{"compound": "tetragonal Ba3 O5 Ti1", "space_group": "I4/mcm, tetragonal", "system": "Ba 3d5/2 XPS peak", "method": "HSE06 hybrid DFT", "core-level-to-VBM binding energy difference [eV]": 774.23}
{"compound": "Ag₃Sn contact on Ge (110)", "method": "r²SCAN with HSE06 band edges", "remark": "this method failed its lab check", "Schottky barrier height for electrons [eV]": 0.64, "Schottky barrier height for holes [eV]": 0.02}
{"compound": "triclinic O10 Te2 V2 Zn1", "space_group": "P1̄, triclinic", "system": "at 300 K", "method": "r2SCAN meta-GGA", "50% quantile of the κ_L-weighted phonon frequency distribution [cm⁻¹]": 63, "90% quantile of the κ_L-weighted phonon frequency distribution [cm⁻¹]": 346}
{"compound": "wurtzite GaN", "space_group": "P63mc", "system": "interstitial N", "method": "HSE06 hybrid DFT", "remark": "shallow levels aren't counted", "highest stable charge state [e]": 3, "most negative stable charge state [e]": -1}
{"compound": "monoclinic Co3 In2 O8", "space_group": "C2/m, monoclinic", "method": "r²SCAN+U", "magnetization [T]": 0.086, "degree of spin polarisation at the Fermi energy [%]": -100}
{"compound": "trigonal Al2 Mg2 S3 Te2", "space_group": "P3̄m1, trigonal", "system": "-2.4% biaxial strain in the (0001) plane", "method": "M06", "calculated energy gap [eV]": 3.38}
{"compound": "rhombohedral Ag2 Br6 P1 Tl1", "space_group": "R3̄, rhombohedral", "method": "r2SCAN meta-GGA", "minimum optical phonon frequency ω_min at the Γ point (imaginary modes negative) [cm⁻¹]": -35.70, "mean clamped-ion dielectric constant": 4.901, "n_avg (long-wavelength limit, mean over directions)": 2.214}
{"compound": "cubic barium chloride", "space_group": "Fm3̄m, cubic", "method": "r²SCAN+rVV10", "elastic constant C11 [GPa]": 58.3, "elastic constant C12 [GPa]": 22.5, "elastic constant C44 [GPa]": 11.0}
{"compound": "orthorhombic bismuth oxide iodate (BiO(IO₃))", "space_group": "Pca2₁, orthorhombic", "system": "F replacing O (FO), site 4a at 0.24 0.0 0.74, in equilibrium with the phases into which the crystal would decompose", "method": "r²SCAN+rVV10 with HSE06 band edges", "formation energy at the VBM for charge state +1 [eV]": -1.05, "formation energy at the VBM for charge state 0 [eV]": 2.48, "formation energy at the VBM for charge state -1 [eV]": 4.27}
{"compound": "orthorhombic bismuth scandate (BiScO₃)", "space_group": "Pnma, orthorhombic", "method": "r2SCAN meta-GGA", "mean longitudinal optical phonon energy [meV]": 52}
{"compound": "rhombohedral Al2 Ca3 Mg7", "space_group": "R3̄m, rhombohedral", "method": "r2SCAN meta-GGA", "mean Bader atomic volume of calcium [Å³]": 17.7, "mean Bader atomic volume of magnesium [Å³]": 21.6, "mean Bader atomic volume of aluminum [Å³]": 52.7}
{"compound": "tetragonal Al7 Au1 Sr2", "space_group": "P4̄m2, tetragonal", "method": "r2SCAN meta-GGA", "elastic constant C11 [GPa]": 103, "elastic constant C12 [GPa]": 38.0, "elastic constant C13 [GPa]": 40.7, "elastic constant C33 [GPa]": 130, "elastic constant C44 [GPa]": 35.9, "elastic constant C66 [GPa]": 36.0}
{"compound": "monoclinic Ag2 F4 O2 Ru1", "space_group": "C2/m, monoclinic", "method": "r²SCAN+rVV10 shifted to the HSE06 gap", "refractive index n_b at 589 nm": 2.11, "real part of the refractive index at 589 nm with the electric field 10° off the a axis": 2.35, "principal refractive index at 589 nm (axis nearly normal to the ab plane)": 6.23}
{"compound": "Bi3Te", "space_group": "Pmm2", "method": "r²SCAN+rVV10", "mass per unit volume [g/cm3]": 9.29}
{"compound": "tetragonal Pt1 Si3 Sr1", "space_group": "I4mm, tetragonal", "method": "r2SCAN meta-GGA", "N(E_F) including spin-orbit coupling [per eV per atom]": 0.28}
{"compound": "triclinic Mn1 O5 P1 V1", "space_group": "P1̄, triclinic", "method": "r²SCAN+U shifted to the HSE06 gap", "static refractive index n(0)": 1.85, "high-frequency dielectric constant": 3.41, "n(589 nm)": 1.89, "Δn(λ → ∞)": 0.102, "Δn(589 nm)": 0.120, "Abbe number (ν_d)": 27}
{"compound": "rhombohedral Mg4 O5 V1", "space_group": "R3̄m, rhombohedral", "method": "r²SCANh", "volume [Å^3/atom]": 9.3}
{"compound": "cubic Au2 C1 O1 Sc6", "space_group": "Fm3̄m, cubic", "method": "r2SCAN meta-GGA", "average QTAIM charge of Sc [e]": 1.58, "average QTAIM charge of Au [e]": -2.80, "average QTAIM charge of C [e]": -2.32, "average QTAIM charge of O [e]": -1.56}
{"compound": "Hf5In2Al", "space_group": "I4/mmm", "method": "r2SCAN meta-GGA", "reflectance at 450 nm [%]": 50, "reflectance at 550 nm [%]": 52, "reflectance at 633 nm [%]": 54, "reflectance at 650 nm [%]": 54}
{"compound": "triclinic KLiSeO₃·2H₂O", "space_group": "P1, triclinic", "method": "r2SCAN meta-GGA", "hole effective mass along the a axis [m_0]": 1.8, "hole mass 10° off [011̄] [m_0]": 27}
{"compound": "film of AuRu on amorphous HfO₂", "method": "r²SCAN with HSE06 band edges", "remark": "a learned potential made the glass; doubtful", "Schottky barrier height for holes [eV]": 3.105}
{"compound": "Sb_Si at the MoSi₂(110)/Si(001) interface", "system": "1.12×10¹⁴ per cm²", "method": "r2SCAN meta-GGA", "remark": "an idealized interface; this method failed its lab check", "Schottky barrier height for electrons, φ_Bn [eV]": 0.50, "φ_B,p [eV]": 0.28}
{"compound": "Rb2Cu3O4", "space_group": "C2/m", "method": "r²SCAN+U+rVV10", "volume [Å^3/atom]": 16.7}
{"compound": "tetragonal Cl6 K2 Li1 Sc1(100) surface", "space_group": "I4/m, tetragonal", "system": "3.4 Å film", "method": "r²SCAN+rVV10", "surface ionization potential [eV]": 6.74}
{"compound": "orthorhombic Mg2 S2 Se1 Zn1", "space_group": "Cmc2₁, orthorhombic", "system": "F replacing Se (FSe)", "method": "r²SCAN with HSE06 band edges", "PL band width W(300 K) for hole capture by the 0 state [eV]": 0.62}
{"compound": "trigonal Br6 Cd1 Mn2", "space_group": "P3̄1m, trigonal", "method": "HSE06 hybrid DFT", "calculated E_g (direct) [eV]": 4.05}
{"compound": "trigonal Cl6 K1 Na1 Os1", "space_group": "P312, trigonal", "method": "r²SCAN+rVV10 shifted to the HSE06 gap", "static refractive index n(0)": 1.83, "high-frequency dielectric constant": 3.34, "n(589 nm)": 1.94, "Δn(λ → ∞)": 0.041, "Δn(589 nm)": 0.216, "photon energy hν at the 1 per micron onset of direct absorption [eV]": 1.64}
{"compound": "cubic F12 Li3 Mg4 Na1", "space_group": "Im3̄, cubic", "method": "r2SCAN meta-GGA", "V_zz at the Na nucleus [×10²¹ V/m²]": 0.00, "V_zz at the Li nucleus [×10²¹ V/m²]": 0.32, "Li-site field-gradient asymmetry parameter": 0.10, "unsigned quadrupole coupling constant (QCC) of Li [MHz]": 0.305, "highest pure quadrupole resonance frequency of lithium [MHz]": 0.153, "V_zz at the Mg nucleus [×10²¹ V/m²]": 0.083}
{"compound": "a-(Zr₀.₅₆Ti₀.₄₄)O₂", "method": "r²SCAN+rVV10", "remark": "a learned potential made the glass", "electronic dielectric constant": 5.09, "ε(0)": 27.3}
{"compound": "NiAsF", "space_group": "P21", "method": "r2SCAN meta-GGA", "Neel temperature [K]": 355, "mean-field ordering temperature [K]": 556, "Curie-Weiss temperature θ_CW [K]": -87, "spin-wave bandwidth [meV]": 320, "maximum spin-wave velocity [km s⁻¹]": 84}
{"compound": "monoclinic Bi1 Lu1 O6 Sr2", "space_group": "C2/m, monoclinic", "method": "r2SCAN meta-GGA", "mean bond length between the Bi site and its 6 nearest neighbours [Å]": 2.103}
{"compound": "CoCO3", "space_group": "R-3c", "method": "LAK", "lattice constant a [Å]": 4.694, "cell parameter along the c axis [Å]": 14.990, "experiment": "a = 4.662, c = 14.955 Å (powder, X-ray diffraction)"}